CuInCr4Te8 (F-43m)
functional: r2SCAN+rVV10
μ_Cu: -0.10 Bohr magnetons
μ_Cr: 3.14 Bohr magnetons

Bi3WO7 (C2)
functional: r2SCAN+U
electric field gradient Vzz at W: -11.9 ×10²¹ V/m²
EFG asymmetry (W): 0.37

Ba2Ag5Zn4 (C2/m)
functional: r2SCAN
L* (CIELAB colour): 84
CIELAB a* (+ red, − green): 0.00
b* value: 4
CIE 1976 a,b chroma: 4

ZrOS (P213)
functional: r2SCAN
calculated smallest direct band-gap energy Eg,dir: 3.50 eV

TaY2La3N6 (C2/m, #12)
functional: r2SCAN
interband ε2 at 0.5 eV: 20
interband ε2 at 0.75 eV: 7.6
interband ε2 at 1 eV: 4.4
interband ε2 at 1.25 eV: 2.7
interband ε2 at 1.5 eV: 2.0
interband ε2 at 2 eV: 1.5

PdTi2S4 (Fd-3m)
functional: r2SCAN
first-neighbor distance r(Pd–S): 2.33 angstrom
first-neighbor distance r(Ti–S): 2.45 angstrom

GaMg7 (Fm-3m, #225)
functional: r2SCAN
enthalpy of formation: -0.01 eV per atom

Li4ScNp3S8 (R-3m)
functional: HSE06
calculated VBM–CBM gap: 0.71 eV

9R-RuBaO3, -0.8% [0001] uniaxial strain
functional: PBEsol
minimum optical phonon frequency ω_min at the Γ point (imaginary modes negative): 49.99 cm-1

MnAg2GeTe4 (Pmn2_1, #31)
functional: r2SCAN+rVV10 shifted to the HSE06 gap
long-wavelength index of refraction: 3.07
electronic dielectric constant: 9.42
n(589 nm): 3.34
long-wavelength birefringence: 0.112
birefringence (λ = 589 nm): 0.300
absorption threshold for vertical transitions at α = 1 μm⁻¹: 1.06 eV

NdSBr (P2_1/c, #14)
functional: r2SCAN+rVV10
magnitude of the Br quadrupole coupling constant: 77.8 MHz
highest pure quadrupole resonance frequency of bromine: 43.0 MHz

C3H10NI (P2_1/m, #11)
functional: r2SCAN+rVV10
m*h,b: 2.6 m₀
effective mass of holes normal to the (100) plane: 13 m₀
c-axis hole effective mass: 36 m₀

CrZnCa2N4 (Pmn2_1, #31), (110) surface plane, outermost layer Zn, subsurface N, from the bulk band edges
functional: HSE06
surface EA: 2.04 eV

Bi6InCa2 (C2/m, #12)
functional: r2SCAN+rVV10
modulus of rigidity: 14.4 GPa
Young's modulus E: 38.1 GPa
Poisson's ratio σ: 0.32
density: 8.65 g cm⁻³
hydrostatic bulk modulus: 31.9 GPa
A^U: 3.6

Ag2EuSrSb2 (P-3m1, #164)
functional: r2SCAN+rVV10
enthalpy of formation: -0.86 eV per atom

mazorite (Ba3P2O8), Cl incorporated on the O sublattice (Cl_O), Wyckoff 6c, x = 0, y = 0, z = 0.33
functional: r2SCAN with HSE06 band edges
remark: further charges may be stable
ε(+/-) − Ev: 4.58 eV
Ec − ε(+/-): 2.42 eV

MgZnSnO4 (Imma)
functional: r2SCAN
me* along c: 0.28 m₀
electron effective mass along the a axis: 0.29 m₀
electron effective mass me* along the b direction: 0.29 m₀

copper niobium selenide (110) on a rubidium chloride (100) substrate, coincidence cell 2
functional: r2SCAN+rVV10
work of separation W_sep: 0.491 J/m²
minimum distance across the interface d_min: 2.22 angstrom
interface dipole Δ: 1.17 eV

Cu2MgSiS2TeSe (P1, #1)
functional: PBEsol
energy relative to the Cm ordering with 67% unlike pairs: 14.45 meV per atom

K2ZrTe3 (P21/c)
functional: r2SCAN+rVV10
modulus of rigidity: 6.9 GPa
Young's modulus E: 18.2 GPa
Poisson's ratio σ: 0.33
density: 4.29 g cm⁻³
hydrostatic bulk modulus: 15.7 GPa
A^U: 4.2

FeSi2 (Cmce, #64), Sb incorporated on the Si sublattice (Sb_Si), Wyckoff site 16g, x = 0.13, y = 0.23, z = 0.45
functional: r2SCAN with HSE06 band edges
remark: further charges may be stable
number of unpaired electrons in the +1 charge state: 0.00
number of unpaired electrons in the 0 charge state: 1

geikielite (TiMgO3)
functional: SevenNet-l3i5+D3(BJ) (machine-learned potential)
atomic volume: 10.3 Å³/atom
measured: volume = 10.25 Å³/atom (diffraction)

GeSb2Te4 (R3m, #160), Ge self-interstitial (Ge_i), in the growth environment that most promotes this defect
functional: r2SCAN+rVV10 with HSE06 band edges
remark: further charges may be stable
formation energy (EF = Eg/2): 1.17 eV

titanium monoboride (001) on a nickel monosilicide (111) substrate
functional: r2SCAN+rVV10
work of separation W_sep: 4.31 J/m²
minimum distance across the interface d_min: 1.86 angstrom